TaAgTlKSe4 [I222], on the lattice of KTlInTaSe4 | r²SCAN | computed band gap Eg: 1.57 eV
BiBaNa [P-62m] | HSE | computed band gap Eg: 0.90 eV
Cs2PbSe2O6 [R-3m] | r²SCAN | computed band gap Eg: 3.54 eV
Ru2MnMg [R-3m] | HSE12s | computed band gap Eg: 0.00 eV
PdNi3Se8 [C2/m] | r2SCAN+rVV10 | computed band gap Eg: 0.00 eV
HfInCuS3 [P21/m] | HSE | computed band gap Eg: 1.34 eV
1T-TiTe2 [P-3m1], on the r2SCAN+rVV10 structure | GLLB-SC | computed band gap Eg: 0.00 eV [observed: band gap = 0 eV (metallic, no gap)]
WYN3 [C2/c] | GW (G₀W₀@r2SCAN) | computed band gap Eg: 3.51 eV
IrKF5 [C2/c] | HSE | computed band gap Eg: 2.50 eV
Zn3Co2MgSi2 [P3m1], on the lattice of MgRh2Zn3Si2 | GGA-PBEsol | computed band gap Eg: 0.00 eV
W3TeO12 [P1] | HSE | computed band gap Eg: 3.33 eV
ordered BSe0.5S0.5 [P213] | HSE | computed band gap Eg: 0.92 eV
Pb4H6Cl10Si4 [P-1] | HSE06+D3(BJ) | computed band gap Eg: 3.00 eV
Au4PdMg2 [I4/mmm] | HSE | computed band gap Eg: 0.00 eV
tritin tetroxide [Pbam] | HSE | computed band gap Eg: 1.78 eV [observed: Sn3O4 (phase not stated): optical gap = 2.62 eV (hydrothermally grown microspheres)]
GaPOSe3 [P1] | HSE | computed band gap Eg: 3.03 eV
MoW3S5Se3 [P3m1] | MS-PBEl | computed band gap Eg: 0.75 eV
Ga3AlPSb3 [Cm], +1% biaxial strain in the (010) plane | B1WC | computed band gap Eg: 0.71 eV
LuLiP2S6 [C2/c] | HSE | computed band gap Eg: 3.79 eV
Zn2Be2STe3 [Pmm2], at 0.5 GPa | HSE | computed band gap Eg: 2.37 eV
SnTe [Pnma], at 1 GPa | rVV10 (remark: doubtful: the gap is so narrow that the bands may be crossed or inverted) | computed band gap Eg: 0.09 eV [observed: SnTe (NaCl type, Fm-3m) at ambient pressure: band gap = 0.18 eV (300 K)]
Sr4V2O21Se6 [Fdd2] | HSE | computed band gap Eg: 4.15 eV [observed: band gap = 2.66 eV (powder, UV-vis diffuse reflectance)]
TiS2I2 [P-1], atomically thin sheet, 2 layers | r2SCAN+D3(BJ) | computed band gap Eg: 1.01 eV
Bi8Ba8AtCl39 [P1] | HSEsol | computed band gap Eg: 3.17 eV
Ga2PbI6 [R3] | r2SCAN+rVV10 | computed band gap Eg: 2.43 eV
rhombohedral bismuth telluride, on the r2SCAN+rVV10 structure | G₀W₀@PBE | computed band gap Eg: 0.79 eV [observed: band gap = 0.14 eV (rhombohedral)]
CdPb4S5 [I4/m] | TASK | computed band gap Eg: 1.85 eV
Ir3Ba2 [Cmce] | r²SCAN | computed band gap Eg: 0.00 eV
Zn3MgSe3Te(11-20) [P3m1], 6.2 Å film | r²SCAN | computed band gap Eg: 2.65 eV
V2CrGaO6 [R3] | r²SCAN | computed band gap Eg: 0.27 eV
Cu3La4Ge [Pmm2], +2.4% biaxial strain in the (001) plane | r²SCAN | computed band gap Eg: 0.00 eV
bismuth disulfide [C2/m], +0.8% uniaxial strain along [001] | GW (G₀W₀@r2SCAN) | computed band gap Eg: 1.63 eV [observed: unstrained BiS2 (C2/m): optical gap = 1.1 eV (at an unstated temperature, by UV-Vis-NIR spectroscopy)]